Values from experiment

NaNbF6 (Fm-3m, Z = 4, powder X-ray diffraction) by measurement -> unit cell volume 563.6 Å³, or 17.61 Å³ per atom
OsO2 (P42/mnm, 6 atoms per cell, diffraction) by measurement -> unit cell volume 65.27 Å³, or 10.88 Å³ per atom
BaCeC2O6F (P-3c1, 66 atoms per cell, diffraction) by measurement -> unit cell volume 826.3 Å³, or 12.52 Å³ per atom
KUO3 (Pm-3m, 5 atoms per cell, powder, diffraction) by measurement -> unit cell volume 79.12 Å³, or 15.82 Å³ per atom
Nd2Mo4O15 (P-1, Z = 2, 293 K, diffraction) by measurement -> unit cell volume 643.9 Å³, or 15.33 Å³ per atom
BaO (Fm-3m, 8 atoms per cell) by measurement -> unit cell volume 168.2 Å³, or 21.02 Å³ per atom
GdVO4 (ZrSiO4 type, I41/amd, Z = 4) by measurement -> unit cell volume 324.8 Å³, or 13.53 Å³ per atom
Cs2PtC2 (P-3m1, Z = 1, diffraction) by measurement -> unit cell volume 143.6 Å³, or 28.71 Å³ per atom